| Compound | Symmetry | System | Method | Remark | Result | observed |
|---|---|---|---|---|---|---|
| RhSiTe3 | R-3 | at a temperature of 300 K | r2SCAN+rVV10 | - | lattice thermal conductivity along the a axis 22 W/mK; lattice thermal conductivity κl in the b direction 22 W/mK; lattice thermal conductivity along [001] 1.5 W/mK | - |
| MgTi2O2(PO4)2 | P21/c | at a temperature of 600 K | r²SCAN | - | κph 3.2 W/mK; lattice thermal conductivity κl in the absence of isotopic disorder 3.2 W/mK; phonon thermal conductivity for a grain size of 100 nm 2.8 W/mK; phonon thermal diffusivity 1.0 mm²/s; constant-volume heat capacity 3.10 MJ/(m³ K); heat-capacity-weighted anharmonic phonon linewidth as a percentage of frequency 3.7 | - |
| ordered Mg0.5Cd0.5Te0.75Se0.25 | C2 | at a temperature of 300 K | r2SCAN+rVV10 | - | κph 4.1 W/mK; lattice thermal conductivity κl in the absence of isotopic disorder 4.1 W/mK; phonon thermal conductivity for a grain size of 100 nm 1.9 W/mK; phonon thermal diffusivity 3.3 mm²/s; constant-volume heat capacity 1.23 MJ/(m³ K); heat-capacity-weighted anharmonic phonon linewidth as a percentage of frequency 1.5 | - |
| InTa7O19 | P-6c2 | at a temperature of 300 K | r²SCAN | - | lattice thermal conductivity along the a axis 1.3 W/mK; lattice thermal conductivity κl in the b direction 1.3 W/mK; lattice thermal conductivity along [001] 1.9 W/mK | - |
| CrNbS5 | P21/m | at 300 K | r2SCAN+rVV10 | metallic, and in good metals electrons carry most of the heat; the lattice part leaves out scattering by electrons, so may be too high | κph 7.8 W/mK; lattice thermal conductivity κl in the absence of isotopic disorder 7.9 W/mK; phonon thermal conductivity for a grain size of 100 nm 5.2 W/mK; phonon thermal diffusivity 4.0 mm²/s; constant-volume heat capacity 1.93 MJ/(m³ K); heat-capacity-weighted anharmonic phonon linewidth as a percentage of frequency 0.76 | - |
| GeSe | R-3m | at 300 K | r2SCAN+rVV10 | - | lattice thermal conductivity along the a axis 8.2 W/mK; lattice thermal conductivity κl in the b direction 8.2 W/mK; lattice thermal conductivity along [001] 1.2 W/mK | GeSe (Pnma): thermal conductivity = 1.57 W/(m K) (polycrystal, 94% dense, 300 K, laser flash), thermal conductivity = 1.8 W/(m K) (polycrystal, 300 K) |
| Nd2AlO3N | I4mm | at a temperature of 300 K | r²SCAN | - | lattice thermal conductivity along the a axis 9.2 W/mK; lattice thermal conductivity κl in the b direction 9.2 W/mK; lattice thermal conductivity along [001] 7.7 W/mK | - |
| BaMn3(PO4)3 | Imma | at a temperature of 600 K | r2SCAN+U | - | lattice thermal conductivity along the a axis 1.8 W/mK; lattice thermal conductivity κl in the b direction 1.5 W/mK; lattice thermal conductivity along [001] 2.1 W/mK | - |
| wurtzite BeSe | P63mc | at 300 K | r²SCAN | - | κph 81 W/mK; lattice thermal conductivity κl in the absence of isotopic disorder 190 W/mK; phonon thermal conductivity for a grain size of 100 nm 32 W/mK; phonon thermal diffusivity 42 mm²/s; constant-volume heat capacity 1.91 MJ/(m³ K); heat-capacity-weighted anharmonic phonon linewidth as a percentage of frequency 0.21 | - |
| CuGa2AsS2 | I-4m2 | at 600 K | r²SCAN | - | lattice thermal conductivity along the a axis 5.0 W/mK; lattice thermal conductivity κl in the b direction 5.0 W/mK; lattice thermal conductivity along [001] 3.4 W/mK | - |
| Mg2Mn2Ta2O9 | P-3c1 | at a temperature of 600 K | r2SCAN+U | - | lattice thermal conductivity along the a axis 2.9 W/mK; lattice thermal conductivity κl in the b direction 2.9 W/mK; lattice thermal conductivity along [001] 2.9 W/mK | - |
| RbCaBr3 | Pnma | at 300 K | r2SCAN+rVV10 | - | κph 0.65 W/mK; lattice thermal conductivity κl in the absence of isotopic disorder 0.66 W/mK; phonon thermal conductivity for a grain size of 100 nm 0.62 W/mK; phonon thermal diffusivity 0.55 mm²/s; constant-volume heat capacity 1.18 MJ/(m³ K); heat-capacity-weighted anharmonic phonon linewidth as a percentage of frequency 6.9 | - |
| Cu2ZnSiSe2S2 | Fmm2 | at a temperature of 600 K | r²SCAN | - | κph 2.6 W/mK; lattice thermal conductivity κl in the absence of isotopic disorder 2.6 W/mK; phonon thermal conductivity for a grain size of 100 nm 1.6 W/mK; phonon thermal diffusivity 1.3 mm²/s; constant-volume heat capacity 2.07 MJ/(m³ K); heat-capacity-weighted anharmonic phonon linewidth as a percentage of frequency 5.5 | - |
| HgGa4P4Se | R3m | at a temperature of 300 K | r²SCAN | - | lattice thermal conductivity along the a axis 6.0 W/mK; lattice thermal conductivity κl in the b direction 6.0 W/mK; lattice thermal conductivity along [001] 1.3 W/mK | - |
| ordered ZnSn0.5Ge0.5N2 | I-4 | at a temperature of 300 K | r²SCAN | - | κph 46 W/mK; lattice thermal conductivity κl in the absence of isotopic disorder 49 W/mK; phonon thermal conductivity for a grain size of 100 nm 15 W/mK; phonon thermal diffusivity 19 mm²/s; constant-volume heat capacity 2.46 MJ/(m³ K); heat-capacity-weighted anharmonic phonon linewidth as a percentage of frequency 0.62 | - |
| HoOCl | P4/nmm | at a temperature of 300 K | r²SCAN | - | κph 5.2 W/mK; lattice thermal conductivity κl in the absence of isotopic disorder 5.2 W/mK; phonon thermal conductivity for a grain size of 100 nm 4.3 W/mK; phonon thermal diffusivity 2.4 mm²/s; constant-volume heat capacity 2.15 MJ/(m³ K); heat-capacity-weighted anharmonic phonon linewidth as a percentage of frequency 2.4 | - |
| Cu2ZnSiTe2Se2 | C2 | at a temperature of 300 K | r²SCAN | - | κph 5.8 W/mK; lattice thermal conductivity κl in the absence of isotopic disorder 5.8 W/mK; phonon thermal conductivity for a grain size of 100 nm 2.7 W/mK; phonon thermal diffusivity 3.5 mm²/s; constant-volume heat capacity 1.64 MJ/(m³ K); heat-capacity-weighted anharmonic phonon linewidth as a percentage of frequency 1.7 | - |
| YAu2(SO4)4 | C2/m | at a temperature of 600 K | r²SCAN | - | κph 1.3 W/mK; lattice thermal conductivity κl in the absence of isotopic disorder 1.3 W/mK; phonon thermal conductivity for a grain size of 100 nm 1.2 W/mK; phonon thermal diffusivity 0.52 mm²/s; constant-volume heat capacity 2.56 MJ/(m³ K); heat-capacity-weighted anharmonic phonon linewidth as a percentage of frequency 5.8 | - |
| Ba3GdRe2O9 | P63/mmc | at a temperature of 300 K | r²SCAN | - | lattice thermal conductivity along the a axis 1.5 W/mK; lattice thermal conductivity κl in the b direction 1.5 W/mK; lattice thermal conductivity along [001] 1.5 W/mK | - |
| YAgCr2O8 | I-4 | at a temperature of 600 K | r²SCAN | - | κph 1.4 W/mK; lattice thermal conductivity κl in the absence of isotopic disorder 1.4 W/mK; phonon thermal conductivity for a grain size of 100 nm 1.4 W/mK; phonon thermal diffusivity 0.46 mm²/s; constant-volume heat capacity 3.13 MJ/(m³ K); heat-capacity-weighted anharmonic phonon linewidth as a percentage of frequency 5.8 | - |
| BaSi7P10 | P1 | at a temperature of 600 K | r²SCAN | - | κph 2.3 W/mK; lattice thermal conductivity κl in the absence of isotopic disorder 2.3 W/mK; phonon thermal conductivity for a grain size of 100 nm 1.6 W/mK; phonon thermal diffusivity 1.2 mm²/s; constant-volume heat capacity 1.90 MJ/(m³ K); heat-capacity-weighted anharmonic phonon linewidth as a percentage of frequency 1.5 | - |
| layered LiCoO2 | - | at a temperature of 300 K | r2SCAN+U | - | κph 30 W/mK; lattice thermal conductivity κl in the absence of isotopic disorder 31 W/mK; phonon thermal conductivity for a grain size of 100 nm 22 W/mK; phonon thermal diffusivity 8.3 mm²/s; constant-volume heat capacity 3.64 MJ/(m³ K); heat-capacity-weighted anharmonic phonon linewidth as a percentage of frequency 1.4 | thermal conductivity = 4 W/(m K) (polycrystal, 280 K, steady-state) |
| CsUO3Cl | P21/m | at a temperature of 300 K | r²SCAN | - | lattice thermal conductivity along the a axis 0.61 W/mK; lattice thermal conductivity κl in the b direction 2.1 W/mK; lattice thermal conductivity along [001] 0.41 W/mK | - |
| chalcopyrite CdSiSb2 | - | at a temperature of 600 K | r2SCAN+rVV10 | - | lattice thermal conductivity along the a axis 2.5 W/mK; lattice thermal conductivity κl in the b direction 2.5 W/mK; lattice thermal conductivity along [001] 2.4 W/mK | - |
| CuAlTeS | I212121 | at 300 K | r²SCAN | - | κph 4.2 W/mK; lattice thermal conductivity κl in the absence of isotopic disorder 4.2 W/mK; phonon thermal conductivity for a grain size of 100 nm 2.1 W/mK; phonon thermal diffusivity 2.5 mm²/s; constant-volume heat capacity 1.67 MJ/(m³ K); heat-capacity-weighted anharmonic phonon linewidth as a percentage of frequency 3.8 | - |
| In2Ga3As3S3 | Pmm2 | at 600 K | r2SCAN+rVV10 | - | κph 1.9 W/mK; lattice thermal conductivity κl in the absence of isotopic disorder 1.9 W/mK; phonon thermal conductivity for a grain size of 100 nm 1.5 W/mK; phonon thermal diffusivity 1.1 mm²/s; constant-volume heat capacity 1.66 MJ/(m³ K); heat-capacity-weighted anharmonic phonon linewidth as a percentage of frequency 4.5 | - |
| BaYbSi4N7 | P63mc | at a temperature of 300 K | r²SCAN | - | lattice thermal conductivity along the a axis 11 W/mK; lattice thermal conductivity κl in the b direction 11 W/mK; lattice thermal conductivity along [001] 14 W/mK | - |
| In(TeO3)Cl | P21/c | at a temperature of 600 K | r2SCAN+rVV10 | - | lattice thermal conductivity along [001] 3.1 W/mK | - |
| Y2GeO5 | P21/c | at a temperature of 600 K | r²SCAN | - | lattice thermal conductivity along the a axis 1.9 W/mK; lattice thermal conductivity κl in the b direction 3.0 W/mK; lattice thermal conductivity along [001] 2.6 W/mK | - |
| InAlCr2O6 | R3 | at 600 K | r2SCAN+U | - | κph 6.9 W/mK; lattice thermal conductivity κl in the absence of isotopic disorder 6.9 W/mK; phonon thermal conductivity for a grain size of 100 nm 4.5 W/mK; phonon thermal diffusivity 1.8 mm²/s; constant-volume heat capacity 3.73 MJ/(m³ K); heat-capacity-weighted anharmonic phonon linewidth as a percentage of frequency 2.1 | - |
| ordered Mg0.75Zn0.25O | Pm-3m | at a temperature of 600 K | r²SCAN | - | κph 10 W/mK; lattice thermal conductivity κl in the absence of isotopic disorder 10 W/mK; phonon thermal conductivity for a grain size of 100 nm 6.3 W/mK; phonon thermal diffusivity 2.5 mm²/s; constant-volume heat capacity 4.10 MJ/(m³ K); heat-capacity-weighted anharmonic phonon linewidth as a percentage of frequency 3.7 | - |
| AgCuFe2O4 | P-6m2 | at a temperature of 600 K | r2SCAN+U | - | lattice thermal conductivity along the a axis 6.9 W/mK; lattice thermal conductivity κl in the b direction 6.9 W/mK; lattice thermal conductivity along [001] 10 W/mK | - |